We ran r2SCAN+rVV10 on monoclinic NbSb₂(20-1) deposited on orthorhombic LaRh(010) and found that its work of separation (WoS) is 1.63 J/m2, its smallest cross-interface atomic separation is 2.60 Å and its interfacial contact potential is 2.11 eV.

When As1 Cl1 S1 [P2₁/m] is calculated with r2SCAN+D3(BJ), the average electron effective mass is 0.45 m0.

When Al4 O9 Sb2 [Pbam] is calculated with r2SCAN meta-GGA, the energy above hull (E_hull) is 0.0 meV per atom, the cohesive energy (E_coh) is 5.69 eV atom⁻¹, the crystal density is 4.68 g cm⁻³ and the heat of formation with spin-orbit effects included is -2.681 eV atom⁻¹.

We ran r2SCAN+rVV10 on C₁₇H₁₆N₂O₃ [P-1] and found that its electron density-of-states effective mass is 10 m0, its conduction-band effective DOS at room temperature is 8.5e+20 per cm³, its E_CB2 − E_CB1 is 0.05 eV, its hole effective mass is 8.3 m0, its valence band DOS mass is 7.4 m0 and its effective valence band density of states (300 K) is 5.1e+20 per cm³.

We ran r2SCAN meta-GGA on CaTe3O8 [C2/c] and found that its bulk elastic modulus is 65 GPa.

We ran r2SCAN with HSE06's shift on amorphous Al₂O₃-WO₃-HfO₂ (29.7 mol% HfO₂ and 29 mol% Al₂O₃, balance WO₃) (remark: a learned potential made the glass) and found that its calculated E_Tauc is 4.261 eV and its refractive index at 633 nm is 1.864.

We ran r2SCAN+U on the strontium vanadium oxide SrV₂O₅ [Pmmn] and found that its bulk elastic modulus is 71 GPa.

When a defect pair of yttrium at the hafnium position and nitrogen at the oxygen position in m-hafnia is calculated with r2SCAN meta-GGA (remark: the host may rearrange around N_O–Y_Hf(+1)), the metastable ε(1+/0) − E_v is 1.31 eV.

We ran r2SCAN+rVV10 on the strontium gold selenide SrAu₂Se₂ [I4₁/amd] and found that its V/N is 26.1 Å^3/atom.

When MgSc2S4 [Fd-3m] is calculated with r2SCAN, of the electrons alone, at long wavelengths, the linear birefringence is 0.000 and the refractive index is 2.396.

We ran r2SCAN-L on eta-AuSn₄ [Ccce] (-1.6% equibiaxial strain in (010)) and found that its near-Fermi-level density of states (DOS, window half-width ≈ 0.2 eV) is 0.436 states/eV per atom.

When C1 N1 Ta4 [C2/m] is calculated with DFT (PBEsol), the bulk elastic modulus is 281 GPa.

When Na3Cu3P2 [R-3m] is calculated with r2SCAN meta-GGA, the electron density-of-states effective mass is 0.94 m0, the conduction-band effective DOS at room temperature is 2.3e+19 per cm³, the E_CB2 − E_CB1 is 1.29 eV, the hole effective mass is 0.66 m0, the valence band DOS mass is 1.4 m0 and the effective valence band density of states (300 K) is 4.2e+19 per cm³.

We ran r2SCAN+rVV10 on C₁₁H₉CuIN₃O [P-1] and found that its energy above hull (E_hull) is 297 meV per atom, its cohesive energy (E_coh) is 4.96 eV atom⁻¹, its crystal density is 2.13 g cm⁻³ and its heat of formation with spin-orbit effects included is -0.011 eV atom⁻¹.

When the francium sulfide Fr₂S₃ [Cmc2₁] is calculated with r2SCAN+rVV10, the electron density-of-states effective mass is 0.81 m0, the conduction-band effective DOS at room temperature is 1.8e+19 per cm³, the E_CB2 − E_CB1 is 1.04 eV, the hole effective mass is 7.0 m0, the valence band DOS mass is 7.4 m0 and the effective valence band density of states (300 K) is 5.1e+20 per cm³.

When Sb₂Se₃ (antimony triselenide) [P2₁/m] is calculated with HSE06 + SOC, the intrinsic electron or hole concentration at room temperature is 1.2e+15 per cm³, the intrinsic electron or hole concentration at 600 K is 2.1e+17 per cm³ and the intrinsic electron or hole concentration at 900 K is 1.8e+18 per cm³.

We ran r2SCAN meta-GGA on BiNbO₄ (bismuth niobate) [I4₁/a] and found that its in-plane electron effective mass m*_ab is 0.84 m0 and its electron effective mass along c is 10 m0.

When the Ta-V-Pd compound TaVPd₆ [P4/mmm] is calculated with r2SCAN + SOC, the magneto-crystalline anisotropy energy density K_MCA is 0.45 MJ/m³ and the magnetocrystalline anisotropy energy is 0.34 meV per magnetic atom.

We ran r2SCAN+rVV10 with HSE06 band edges on a praseodymium-on-rubidium antisite in P4 Pr3 Rb3 S16 [P-1] (crystallographic site 2i, (x, y, z) = (0.23, 0.42, 0.65)) (remark: further charges may be stable) and found that its ZPL position for hole capture by a center of charge 0 is 1.90 eV, its structural relaxation energy after a defect of charge 0 captures a hole is 1.34 eV, its mean phonon energy ħω for hole capture at q = 0 is 18 meV and its classical hole capture barrier (q = 0) is 0.06 eV.

We ran r2SCAN+rVV10 on C1 I1 Y1 [C2/m] and found that its bulk elastic modulus is 31 GPa. Experiment gives it a bulk modulus of 37 GPa (layered monoclinic C2/m, 300 K, neutron powder diffraction under pressure).

When C₁₄H₂₀ClN [P2₁] is calculated with r2SCAN+rVV10, the distance between the nearest hydrogen and nitrogen atoms is 1.05 Å, the distance between the nearest carbon and hydrogen atoms is 1.08 Å, the C–C nearest-neighbor distance is 1.39 Å and the distance between the nearest hydrogen and chlorine atoms is 2.07 Å.

We ran r2SCAN+U on the strontium nickel iridium oxide Sr₃NiIrO₆ [R-3c] (remark: without LO-TO splitting) and found that its highest optical phonon frequency at Γ is 655 1/cm.

We ran SOGGA on the (001) face of gold germanide Au₁₂Ge [Im-3] (11.5 Å slab) (remark: doubtful: it includes the strain energy of another functional's geometry) and found that its surface energy σ is 1.18 J/m2.

We ran HSE06 + SOC on AuTe2I [Pmma] and found that its undoped electrical conductivity over relaxation time at room temperature is 17 ×10¹⁸ per Ω m s, its undoped electrical conductivity over relaxation time at 600 K is 19 ×10¹⁸ per Ω m s and its undoped electrical conductivity over relaxation time at 900 K is 23 ×10¹⁸ per Ω m s.

When interstitial Cl in amorphous ZrO2 (mean over sites) is calculated with HSE06 hybrid DFT (remark: this method missed its lab check; a learned potential made the glass), the vertical CTL (0 → -1) vs. VBM is 3.01 eV and the 0 → -1 charge transition level below the conduction band bottom, atoms fixed in the relaxed structure of charge state 0 is 2.20 eV.

When ordered LiBr₀.₂Cl₀.₈ [C2/m] is calculated with r2SCAN shifted to the HSE06 gap, the long-wavelength refractive index is 1.74, the high-frequency relative permittivity is 3.02, the refractive index at 589 nm is 1.76, the Δn (long-wavelength limit) is 0.001, the birefringence value (Δn) at λ = 589 nm is 0.001 and the V_d is 48.

When ZrMoSe3Te [P3m1] is calculated with r2SCAN+rVV10, the crystal density is 6.354 g cm⁻³, the average nearest-neighbour interatomic distance is 2.649 Å, the lattice constant a is 3.517 Å, the c-axis lattice parameter is 13.46 Å and the ⟨d⟩ from the Zr site to its 6 NNs is 2.765 Å.

We ran r2SCANh, of the electrons alone, at long wavelengths on the copper indium aluminum sulfide Cu₂InAlS₄ [I-4] and found that its linear birefringence is 0.009 and its refractive index is 2.492.

We ran r2SCAN+rVV10 on Ag2 Ba1 Ge1 Se3 Te1 [P1] and found that its VBM-referenced center of mass of the occupied Se 4p partial DOS is -3.52 eV.

When Cu3 Se2 Te2 V1 [Cmm2] (300 K) is calculated with r2SCAN meta-GGA, the lattice contribution to the thermal conductivity along a within one grain of size 100 nm is 3.4 W/m-K, the lattice contribution to the thermal conductivity along b within one grain of size 100 nm is 3.1 W/m-K and the c-axis κ_ph within one 100 nm crystallite is 2.9 W/m-K.

When zinc aluminate spinel [Fd-3m] is calculated with r2SCAN meta-GGA, the maximum zone-centre vibrational frequency of the computational cell is 780.8 1/cm.

When SrPH [P21/m] is calculated with r2SCAN meta-GGA, the mean Bader charge on strontium atoms is 1.49 e, the mean Bader charge on phosphorus atoms is -0.89 e and the mean Bader charge on hydrogen atoms is -0.60 e.